Within DFT (r2SCAN), BaAl$_2$SiS$_6$ (P1) is found to have a mean phonon frequency ⟨ω⟩ for Ba atoms of 56 1/cm, a mean phonon frequency ⟨ω⟩ for Al atoms of 336 1/cm, a mean phonon frequency ⟨ω⟩ for Si atoms of 399 1/cm and a mean phonon frequency ⟨ω⟩ for S atoms of 252 1/cm.
Within DFT (r2SCAN), CaBi$_2$RuO$_8$ (P2/m) is found to have a phonon band centre of 309 1/cm, a Debye temp. (from avg. phonon frequency) of 593 K, a largest gap in the vibrational density of states (VDOS) of 35 1/cm, a phonon zero-point energy E$_{ZP}$ of 57.5 meV atom⁻¹ and a specific heat capacity at constant volume c$_V$ (T = 298 K) of 0.353 J/g·K.
BaY2S4 (Cmcm) was studied in r2SCAN+rVV10, where its mean phonon frequency ⟨ω⟩ for Ba atoms equals 91 1/cm, its mean phonon frequency ⟨ω⟩ for Y atoms equals 148 1/cm and its mean phonon frequency ⟨ω⟩ for S atoms equals 220 1/cm.
Within DFT (r2SCAN), Sr$_2$CuRhO$_5$ (Cmc2$_1$) is found to have a mean phonon frequency ⟨ω⟩ for Sr atoms of 144 1/cm, a mean phonon frequency ⟨ω⟩ for Cu atoms of 187 1/cm, a mean phonon frequency ⟨ω⟩ for Rh atoms of 232 1/cm and a mean phonon frequency ⟨ω⟩ for O atoms of 395 1/cm.
Within DFT (r2SCAN), Cu$_8$O$_7$ (Cm) is found to have a mean phonon frequency ⟨ω⟩ for Cu atoms of 193 1/cm and a mean phonon frequency ⟨ω⟩ for O atoms of 449 1/cm.
CaVF6 (P-1) was studied in r2SCAN+U, where its mean phonon frequency ⟨ω⟩ for Ca atoms equals 221 1/cm, its mean phonon frequency ⟨ω⟩ for V atoms equals 372 1/cm and its mean phonon frequency ⟨ω⟩ for F atoms equals 279 1/cm.
BaCaAs$_2$ (P$\bar{6}$m2) was studied in r2SCAN+rVV10, where its mean phonon frequency ⟨ω⟩ for Ba atoms equals 87 1/cm, its mean phonon frequency ⟨ω⟩ for Ca atoms equals 179 1/cm and its mean phonon frequency ⟨ω⟩ for As atoms equals 131 1/cm.
Within r2SCAN+U+rVV10, CsVBr3 (P63/mmc) is found to have a mean phonon frequency ⟨ω⟩ for Cs atoms of 51 1/cm, a mean phonon frequency ⟨ω⟩ for V atoms of 198 1/cm and a mean phonon frequency ⟨ω⟩ for Br atoms of 107 1/cm.
Within DFT (r2SCAN), GdCu2O4 (C2/c) is found to have a mean phonon frequency ⟨ω⟩ for Gd atoms of 135 1/cm, a mean phonon frequency ⟨ω⟩ for Cu atoms of 250 1/cm and a mean phonon frequency ⟨ω⟩ for O atoms of 437 1/cm.
Within DFT (r2SCAN), lead zirconate titanate 50/50 (P4mm) is found to have a mean phonon frequency ⟨ω⟩ for Pb atoms of 69 1/cm, a mean phonon frequency ⟨ω⟩ for Zr atoms of 224 1/cm, a mean phonon frequency ⟨ω⟩ for Ti atoms of 328 1/cm and a mean phonon frequency ⟨ω⟩ for O atoms of 373 1/cm.
Within r2SCAN+rVV10, Ag$_2$SnTeS$_2$ (Cmc2$_1$) is found to have a mean phonon frequency ⟨ω⟩ for Ag atoms of 68 1/cm, a mean phonon frequency ⟨ω⟩ for Sn atoms of 132 1/cm, a mean phonon frequency ⟨ω⟩ for Te atoms of 104 1/cm and a mean phonon frequency ⟨ω⟩ for S atoms of 240 1/cm.
Within r2SCAN+U, AgNiAlF$_6$ (P$\bar{3}$1c) is found to have a mean phonon frequency ⟨ω⟩ for Ag atoms of 83 1/cm, a mean phonon frequency ⟨ω⟩ for Ni atoms of 233 1/cm, a mean phonon frequency ⟨ω⟩ for Al atoms of 453 1/cm and a mean phonon frequency ⟨ω⟩ for F atoms of 325 1/cm.
CsCd4As3 (P4/mmm) was studied in r2SCAN+rVV10, where its mean phonon frequency ⟨ω⟩ for Cs atoms equals 51 1/cm, its mean phonon frequency ⟨ω⟩ for Cd atoms equals 90 1/cm and its mean phonon frequency ⟨ω⟩ for As atoms equals 135 1/cm.
Cu$_3$SbSe$_4$ (I$\bar{4}$2m) was studied in DFT (r2SCAN), where its phonon band centre equals 134 1/cm, its Debye temp. (from avg. phonon frequency) equals 258 K, its largest gap in the vibrational density of states (VDOS) equals 6 1/cm, its phonon zero-point energy E$_{ZP}$ equals 25.0 meV atom⁻¹ and its specific heat capacity at constant volume c$_V$ (T = 298 K) equals 0.305 J/g·K. In the lab, it shows a Debye temperature of 238 K (polycrystal, 96.6% dense, from elastic constants, from sound velocities measured at room temperature).
Within DFT (r2SCAN), Ag$_6$SnF$_{12}$ (R$\bar{3}$) is found to have a mean phonon frequency ⟨ω⟩ for Ag atoms of 100 1/cm, a mean phonon frequency ⟨ω⟩ for Sn atoms of 211 1/cm and a mean phonon frequency ⟨ω⟩ for F atoms of 230 1/cm.
Sr$_2$CaRhO$_6$ (P2$_1$/c) was studied in DFT (r2SCAN), where its mean phonon frequency ⟨ω⟩ for Sr atoms equals 122 1/cm, its mean phonon frequency ⟨ω⟩ for Ca atoms equals 257 1/cm, its mean phonon frequency ⟨ω⟩ for Rh atoms equals 267 1/cm and its mean phonon frequency ⟨ω⟩ for O atoms equals 382 1/cm.
Within r2SCAN+U, Na6MnO4 (P63mc) is found to have a mean phonon frequency ⟨ω⟩ for Na atoms of 199 1/cm, a mean phonon frequency ⟨ω⟩ for Mn atoms of 216 1/cm and a mean phonon frequency ⟨ω⟩ for O atoms of 312 1/cm.
AgPdF$_3$ (P2$_1$/m) was studied in DFT (r2SCAN), where its mean phonon frequency ⟨ω⟩ for Ag atoms equals 90 1/cm, its mean phonon frequency ⟨ω⟩ for Pd atoms equals 191 1/cm and its mean phonon frequency ⟨ω⟩ for F atoms equals 290 1/cm.
Rb3BAs2 (C2/c) was studied in r2SCAN+rVV10, where its mean phonon frequency ⟨ω⟩ for Rb atoms equals 68 1/cm, its mean phonon frequency ⟨ω⟩ for B atoms equals 537 1/cm and its mean phonon frequency ⟨ω⟩ for As atoms equals 122 1/cm.
Sr$_3$AgSbO$_6$ (R$\bar{3}$c) was studied in DFT (r2SCAN), where its mean phonon frequency ⟨ω⟩ for Ag atoms equals 90 1/cm, its mean phonon frequency ⟨ω⟩ for Sr atoms equals 138 1/cm, its mean phonon frequency ⟨ω⟩ for Sb atoms equals 236 1/cm and its mean phonon frequency ⟨ω⟩ for O atoms equals 378 1/cm.
Within DFT (r2SCAN), Ag$_2$CuF$_6$ (P2$_1$/c) is found to have a phonon band centre of 228 1/cm, a Debye temp. (from avg. phonon frequency) of 438 K, a largest gap in the vibrational density of states (VDOS) of 40 1/cm, a phonon zero-point energy E$_{ZP}$ of 42.4 meV atom⁻¹ and a specific heat capacity at constant volume c$_V$ (T = 298 K) of 0.505 J/g·K.
Within DFT (r2SCAN), LiHC$_2$O$_2$ (P$\bar{1}$) is found to have a mean phonon frequency ⟨ω⟩ for Li atoms of 396 1/cm, a mean phonon frequency ⟨ω⟩ for H atoms of 1634 1/cm, a mean phonon frequency ⟨ω⟩ for C atoms of 903 1/cm and a mean phonon frequency ⟨ω⟩ for O atoms of 497 1/cm.
Within r2SCAN+rVV10, GaAlSe$_3$ (Cc) is found to have a mean phonon frequency ⟨ω⟩ for Ga atoms of 175 1/cm, a mean phonon frequency ⟨ω⟩ for Al atoms of 312 1/cm and a mean phonon frequency ⟨ω⟩ for Se atoms of 149 1/cm.
Within r2SCAN+rVV10, α-triniobium octabromide is found to have a mean phonon frequency ⟨ω⟩ for Nb atoms of 206 1/cm and a mean phonon frequency ⟨ω⟩ for Br atoms of 138 1/cm.
PtCu$_3$ (Pm$\bar{3}$m) was studied in DFT (r2SCAN), where its mean phonon frequency ⟨ω⟩ for Pt atoms equals 116 1/cm and its mean phonon frequency ⟨ω⟩ for Cu atoms equals 170 1/cm.
Within r2SCAN+rVV10, ZnAl$_2$TeSe$_3$ (P1) is found to have a mean phonon frequency ⟨ω⟩ for Zn atoms of 140 1/cm, a mean phonon frequency ⟨ω⟩ for Al atoms of 306 1/cm, a mean phonon frequency ⟨ω⟩ for Te atoms of 114 1/cm and a mean phonon frequency ⟨ω⟩ for Se atoms of 148 1/cm.
K$_7$Fe$_5$S$_{10}$ (C2/c) was studied in r2SCAN+rVV10, where its mean phonon frequency ⟨ω⟩ for K atoms equals 114 1/cm, its mean phonon frequency ⟨ω⟩ for Fe atoms equals 199 1/cm and its mean phonon frequency ⟨ω⟩ for S atoms equals 218 1/cm.
Within DFT (r2SCAN), BiScS$_3$ (R3c) is found to have a mean phonon frequency ⟨ω⟩ for Bi atoms of 72 1/cm, a mean phonon frequency ⟨ω⟩ for Sc atoms of 197 1/cm and a mean phonon frequency ⟨ω⟩ for S atoms of 212 1/cm.
CsCl-type SmTl was studied in DFT (r2SCAN), where its mean phonon frequency ⟨ω⟩ for Sm atoms equals 85 1/cm and its mean phonon frequency ⟨ω⟩ for Tl atoms equals 62 1/cm.
stenonite (Sr$_2$Al(CO$_3$)F$_5$) was studied in DFT (r2SCAN), where its mean phonon frequency ⟨ω⟩ for Sr atoms equals 138 1/cm, its mean phonon frequency ⟨ω⟩ for Al atoms equals 463 1/cm, its mean phonon frequency ⟨ω⟩ for C atoms equals 1018 1/cm, its mean phonon frequency ⟨ω⟩ for O atoms equals 517 1/cm and its mean phonon frequency ⟨ω⟩ for F atoms equals 310 1/cm.
Within r2SCAN+rVV10, 3R-molybdenum sulfoselenide is found to have a mean phonon frequency ⟨ω⟩ for Mo atoms of 239 1/cm, a mean phonon frequency ⟨ω⟩ for Se atoms of 194 1/cm and a mean phonon frequency ⟨ω⟩ for S atoms of 313 1/cm.
Ca$_2$HfZrO$_6$ (P2$_1$/c) was studied in DFT (r2SCAN), where its mean phonon frequency ⟨ω⟩ for Ca atoms equals 208 1/cm, its mean phonon frequency ⟨ω⟩ for Hf atoms equals 161 1/cm, its mean phonon frequency ⟨ω⟩ for Zr atoms equals 232 1/cm and its mean phonon frequency ⟨ω⟩ for O atoms equals 404 1/cm.